DFT results

At the PBEsol+DMFT level, AlB2-type B2V shows an electronic heat capacity coefficient γ of 3.489 mJ/(mol K²). Experimentally, it has a Sommerfeld coefficient of 3.99 mJ/(mol K²) (from the heat capacity, on a strongly textured, nearly single-crystalline sample).